Simulation summary

r2SCAN meta-GGA run on Sc6ZrIn (space group P4/mmm) finished: average QTAIM atomic volume of Sc = 17.7 Å³, average QTAIM atomic volume of Zr = 43.9 Å³, average QTAIM atomic volume of In = 40.5 Å³
HSE06 hybrid DFT run on Tl3InSb2Te2Se4 (space group P-3m1, No. 164) finished: computed direct band gap = 0.60 eV
r2SCAN meta-GGA run on ZrTi3In2N2 (space group P3m1) finished: DOS at EF = 0.45 per eV per atom
r2SCAN meta-GGA run on CuMgOF2 (space group P1) finished: maximum on-site magnetic moment = 0.60 μB, magnetisation μ0M = 0.00 T, energy by which FM order is favored over the best competing order = -41 meV per magnetic atom
r2SCAN+rVV10 run on TlHgIBr2 (space group P21/m, No. 11) finished: computed direct band gap = 2.50 eV, computed Eg^SOC = 2.22 eV
r2SCAN+rVV10 run on K3TaPoSe3 (space group R3m, No. 160) finished: minimum tantalum–selenium bond distance d_min = 2.39 angstrom, minimum tantalum–polonium bond distance d_min = 2.76 angstrom, minimum potassium–selenium bond distance d_min = 3.33 angstrom
r2SCAN+rVV10 run on Ga2TeSe2 (space group Cc, No. 9) finished: V/N = 27 Å³/atom; vs experiment: Ga2TeSe2 (I41md): volume 28.26 Å³/atom (diffraction)
r2SCAN shifted to the HSE06 gap run on Ba3SrCl4F4 (space group P4mm) finished: long-wavelength refractive index = 1.68, electronic contribution to the dielectric constant = 2.83, RI at 589 nm = 1.70, birefringence Δn at long wavelengths = 0.011, birefringence at a wavelength of 589 nm = 0.012, Abbe number Vd = 57
r2SCAN+U run on lithium yttrium copper arsenide LiYCu2As2 (space group P-3m1, No. 164) finished: bulk modulus K = 86 GPa
r2SCAN+rVV10 run on 2D heterostructure SiH/antimonene finished: areal binding energy = 7.35 meV Å⁻², interfacial distance = 2.981 angstrom, interfacial dipole = -0.058 eV
r2SCAN shifted to the HSE06 gap run on cesium sodium thallium fluoride Cs2NaTlF6 (space group Fm-3m, No. 225) finished: threshold energy for direct absorption of 10 per micrometer = 6.36 eV, direct absorption coefficient at 589 nm = 0.00 per μm, ideal solar conversion efficiency of a 0.5 micron thick PV cell without phonon-assisted absorption = 0.0 %
r2SCAN0, of the electrons alone, at long wavelengths run on magnesium orthovanadate (Mg3V2O8) (space group Cmce, No. 64) finished: optical anisotropy Δn = 0.009, index of refraction = 1.817
r2SCAN meta-GGA run on EuRu2As2 (space group I4/mmm) finished: europium phonon band centre = 80 cm⁻¹, ruthenium phonon band centre = 177 cm⁻¹, arsenic phonon band centre = 197 cm⁻¹
r2SCAN meta-GGA run on TiSn3C4 (space group P3m1) finished: V/N = 15 Å³/atom
r2SCAN+rVV10 run on Fr2Hg3Ge2S8 (space group P-1, No. 2) finished: energy above the convex hull = 0.0 meV per atom, crystallographic density Dx = 5.67 g/cm^3, E_form (SOC) = -0.658 eV atom⁻¹
r2SCAN with HSE06 band edges run on cadmium beryllium sulfide Cd3BeS4 (space group P-43m, No. 215), Cd_i, Δμ at the growth limit of lowest defect ΔHf (remark: further charges may be stable) finished: E_f(q = +2, EF = E_VBM) = -1.17 eV, E_f(q = 0, EF = E_VBM) = 2.73 eV, E_f(q = -1, EF = E_VBM) = 6.17 eV
r2SCAN meta-GGA run on Sc4Rh2CuZn intermetallic (space group R-3m, No. 166) finished: average QTAIM atomic volume of Sc = 10.9 Å³, average QTAIM atomic volume of Rh = 26.8 Å³, average QTAIM atomic volume of Cu = 19.6 Å³, average QTAIM atomic volume of Zn = 20.0 Å³
r2SCAN+rVV10 run on C4H4O2 (space group P21, No. 4) finished: energy above the convex hull = 358 meV per atom, E_coh per atom = 4.87 eV atom⁻¹, crystallographic density Dx = 1.46 g/cm^3
r2SCAN meta-GGA run on a-SiO2/largely crystalline HfO2 with a layer of (La,Sn)Ox, La:Sn = 75:25 (remark: a learned potential made the glass) finished: shift in threshold voltage = -0.511 V, extra thickness = 2.880 angstrom, formation energy per cation from the crystalline oxide = -0.274 eV
r2SCAN meta-GGA run on MnRhIrPt intermetallic (space group Pmmm, No. 47) finished: Mn-site Vzz = -0.84 ×10²¹ V/m², electric field gradient asymmetry η at the manganese nucleus = 0.13, Mn NQCC (absolute value) = 6.66 MHz, highest-frequency Mn NQR line = 1.99 MHz, Rh-site Vzz = 1.69 ×10²¹ V/m²
r2SCAN meta-GGA run on In4As3S (space group I-42m, No. 121) finished: critical temperature for superconductivity with Coulomb parameter μ* = 0.10 = 0.52 K, critical temperature for superconductivity with Coulomb parameter μ* = 0.16 = 0.00 K
r2SCAN+rVV10 run on Ta3SI7 (space group P3m1, No. 156) finished: ab-plane effective electron mass = 2.2 m_e, effective mass of electrons along the crystallographic c axis = 0.63 m_e
r2SCAN+rVV10 run on thallium cerium cadmium telluride TlCeCdTe3 (space group Cmcm, No. 63) finished: number of electrons in occupied 4d states per Cd atom = 10, centre of gravity of the occupied Cd 4d states with respect to the top of the valence band = -9.03 eV, number of electrons in occupied 5s states per Te atom = 1.8, centre of gravity of the occupied Te 5s states with respect to the top of the valence band = -10.87 eV, number of electrons in occupied 5p states per Te atom = 4.6, centre of gravity of the occupied Te 5p states with respect to the top of the valence band = -2.21 eV
r2SCAN+rVV10 run on Na5Ge2Se5 (0 0 1) surface (space group P-1, No. 2) finished: E_vac − E_VBM = 4.5 eV
r2SCAN+U run on Mg24Ni7VO32 (space group Pm-3m) finished: magnetization M = 0.1 Bohr magnetons per atom
HSE06 hybrid DFT run on foordite tin niobate finished: computed direct band gap = 2.63 eV, computed Eg^SOC = 2.50 eV, computed direct band gap with SOC = 2.63 eV; vs experiment: optical gap 2.33 eV (roughly, with about 2.45 eV in most powders from a flux, at an unstated temperature, by diffuse reflectance)
r2SCAN meta-GGA run on La3Au4In7 intermetallic (space group C2/m, No. 12) finished: minimum gold–indium bond distance d_min = 2.73 angstrom, minimum lanthanum–gold bond distance d_min = 3.35 angstrom, minimum lanthanum–indium bond distance d_min = 3.35 angstrom
r2SCAN+SOC run on KZn(BH4)Cl2 (space group P21/m), electrons finished: 900 K Seebeck coefficient when doped to 1e+18 carriers per cubic centimeter = -586 uV/K, 900 K Seebeck coefficient when doped to 1e+19 carriers per cubic centimeter = -389 uV/K, 900 K Seebeck coefficient when doped to 1e+20 carriers per cubic centimeter = -203 uV/K, 900 K Seebeck coefficient when doped to 1e+21 carriers per cubic centimeter = -79 uV/K
r2SCAN+rVV10 run on Sr2Au4GeSb3 (space group P-4m2, No. 115) finished: reflectivity for light of wavelength 450 nm = 46 %, reflectivity for light of wavelength 550 nm = 49 %, reflectivity for light of wavelength 633 nm = 47 %, reflectivity for light of wavelength 650 nm = 47 %
r2SCAN+rVV10 run on europium aluminum selenide EuAl2Se4 (space group Cccm, No. 66) finished: mean force-constant self-term for Eu = 57 N/m, mean force-constant self-term for Al = 176 N/m, mean force-constant self-term for Se = 126 N/m
r2SCAN meta-GGA run on Ti2Ta3W intermetallic (space group P-1, No. 2) finished: bare plasma frequency ωpl = 3.78 eV, root mean square (RMS) electron velocity on the Fermi surface = 2.88 ×10⁵ m/s, interconnect figure of merit ρλ = 11.0 ×10⁻¹⁶ Ω m², lowest plasma frequency ωp = 3.59 eV, highest plasma frequency ωp in any direction = 4.05 eV, ρ0λ along the best axis = 9.60 ×10⁻¹⁶ Ω m²
HSE06 hybrid DFT run on magnesium zinc oxide Mg3ZnO4 (space group Pmmm, No. 47) finished: electronic contribution to the dielectric constant = 3.29, index of refraction = 1.81, optical anisotropy Δn = 0.017, electronic zero-frequency reflectivity R(0) = 0.084, electronic part of the polarisability (αel) = 7.78 Å³ per formula unit